DFT results

monoclinic Fe₂BSb (space group P2₁, No. 4) by PBE => average DOS within approximately ±0.2 eV of the Fermi level 0.669 states/eV per atom, spin polarisation near the Fermi level -39.87 %, highest spin moment of any atom 2.316 μB
L11 NiCu by optB88-vdW (remark: doubtful) => average DOS within approximately ±0.2 eV of the Fermi level 0.863 states/eV per atom
AlB2-type ZrB₂ (space group P6/mmm, No. 191) by BLYP => average DOS within approximately ±0.2 eV of the Fermi level 0.107 states/eV per atom
hexagonal ScMgGe (space group P6₃mc, No. 186), fixed ScAuGe cell by LDA => average DOS within approximately ±0.2 eV of the Fermi level 0.613 states/eV per atom
L21 ScAu₂Al, fixed ScAu₂In cell by MS2 => average DOS within approximately ±0.2 eV of the Fermi level 0.451 states/eV per atom, ⟨vF⟩ 7.354 10⁵ m/s
tetragonal ScAg₄ (space group I4/m, No. 87) by vdW-DF-C09 => average DOS within approximately ±0.2 eV of the Fermi level 0.351 states/eV per atom
L12 AuCu₃ (space group Pm-3m, No. 221), P = 8 GPa by LDA => average DOS within approximately ±0.2 eV of the Fermi level 0.258 states/eV per atom
tetragonal TiIr₃ (space group I4/mmm, No. 139) by r²SCAN => average DOS within approximately ±0.2 eV of the Fermi level 0.688 states/eV per atom, ⟨vF⟩ 4.000 10⁵ m/s, polycrystalline shear modulus in the Voigt-Reuss-Hill approximation 185.8 GPa, polycrystalline Young's modulus (Hill) 465.6 GPa, single-crystal elastic constant C11 485.0 GPa, single-crystal elastic constant C12 232.8 GPa
BaHg (space group Pm-3m) by LDA => average DOS within approximately ±0.2 eV of the Fermi level 0.675 states/eV per atom, ⟨vF⟩ 6.997 10⁵ m/s
Hf2CP (space group R-3m) by r²SCAN => average DOS within approximately ±0.2 eV of the Fermi level 0.275 states/eV per atom, ⟨vF⟩ 7.427 10⁵ m/s, intraband plasma frequency ωp (isotropic average) 5.354 eV, bare in-plane plasma frequency ωp,ab 6.032 eV, unscreened plasma frequency along c 3.637 eV, orientation-averaged ρλ product 13.21 10⁻¹⁶ Ω m²
NbRuRhCu (space group P4mm) by WC => average DOS within approximately ±0.2 eV of the Fermi level 0.432 states/eV per atom, ⟨vF⟩ 4.034 10⁵ m/s
tetragonal Ti₂TaWN₂ (space group P4mm, No. 99) by PBEsol => average DOS within approximately ±0.2 eV of the Fermi level 0.808 states/eV per atom, polycrystalline shear modulus in the Voigt-Reuss-Hill approximation 112.2 GPa, polycrystalline Young's modulus (Hill) 290.9 GPa, single-crystal elastic constant C11 431.8 GPa, single-crystal elastic constant C12 195.2 GPa, single-crystal elastic constant C13 167.4 GPa
rhombohedral ZrTiN₂ (space group R-3m, No. 166) by vdW-DF-cx => average DOS within approximately ±0.2 eV of the Fermi level 0.396 states/eV per atom, ⟨vF⟩ 6.768 10⁵ m/s
cubic HfAl₃ (space group Pm-3m, No. 221), fixed HfIr₃ cell by PBE => average DOS within approximately ±0.2 eV of the Fermi level 0.402 states/eV per atom, ⟨vF⟩ 8.439 10⁵ m/s
Ti₂CIn MAX phase by PBE => average DOS within approximately ±0.2 eV of the Fermi level 0.316 states/eV per atom
cubic Li₂RhIn (space group F-43m, No. 216), fixed Li₂AgIn cell by revTPSS => average DOS within approximately ±0.2 eV of the Fermi level 0.396 states/eV per atom, ⟨vF⟩ 6.906 10⁵ m/s
orthorhombic NbIr (space group Pmma, No. 51) by PBEsol => average DOS within approximately ±0.2 eV of the Fermi level 0.966 states/eV per atom, ⟨vF⟩ 4.235 10⁵ m/s, intraband plasma frequency ωp (isotropic average) 6.449 eV, orientation-averaged ρλ product 6.826 10⁻¹⁶ Ω m²
HgAsSe2 (space group R-3m) by r2SCAN+rVV10 => average DOS within approximately ±0.2 eV of the Fermi level 0.439 states/eV per atom, ⟨vF⟩ 7.662 10⁵ m/s
L12 TaCo3 (space group Pm-3m), -1% uniaxial strain along [001] by PBEsol => average DOS within approximately ±0.2 eV of the Fermi level 0.967 states/eV per atom, ⟨vF⟩ 2.562 10⁵ m/s, intraband plasma frequency ωp (isotropic average) 4.415 eV, bare in-plane plasma frequency ωp,ab 4.426 eV, unscreened plasma frequency along c 4.396 eV, orientation-averaged ρλ product 9.416 10⁻¹⁶ Ω m²
trigonal TiTaAlC (space group P-3m1, No. 164), (10-10) face, 5.3 Å thick film by PBE => average DOS within approximately ±0.2 eV of the Fermi level 0.720 states/eV per atom
tetragonal SnCu₂ (space group I4/mmm, No. 139) by r²SCAN => average DOS within approximately ±0.2 eV of the Fermi level 0.256 states/eV per atom, ⟨vF⟩ 11.47 10⁵ m/s
TiNbCP (space group P4/mmm) by r2SCAN+D3(BJ) => average DOS within approximately ±0.2 eV of the Fermi level 0.476 states/eV per atom, ⟨vF⟩ 6.258 10⁵ m/s, polycrystalline shear modulus in the Voigt-Reuss-Hill approximation 137.5 GPa, polycrystalline Young's modulus (Hill) 339.4 GPa, single-crystal elastic constant C11 404.9 GPa, single-crystal elastic constant C13 72.71 GPa
FeVO4 (space group Cmmm) by LDA => average DOS within approximately ±0.2 eV of the Fermi level 0.723 states/eV per atom, spin polarisation near the Fermi level -60.93 %, highest spin moment of any atom 1.357 μB; vs measured: FeVO4 (P-1): ordered moment 4.51 μB (for Fe, the largest of three sites, along the ellipse's major axis, at 2 K, by neutron diffraction)
fcc Cu by WC => average DOS within approximately ±0.2 eV of the Fermi level 0.298 states/eV per atom, ⟨vF⟩ 10.88 10⁵ m/s, intraband plasma frequency ωp (isotropic average) 9.092 eV, orientation-averaged ρλ product 6.514 10⁻¹⁶ Ω m²; vs measured: plasma energy 8.9 eV